What is the electron affinity of gallium? It is 29 kJ/mol.

Tables give the electron affinity of germanium as 119 kJ/mol.

Arsenic's electron affinity is 78 kJ/mol.

In the gas phase, selenium has an electron affinity of 195 kJ/mol as a free atom.